Computed values

1. DyMnO3 (space group Pnma): r2SCAN+U mean atomic volume 11.3 Å^3/atom; vs observed: volume = 11.38 Å³/atom (diffraction)
2. silver oxalate (space group No. 14): r2SCAN+D4 mean atomic volume 11.8 Å^3/atom; vs observed: volume = 12.44 Å³/atom (300 K, diffraction)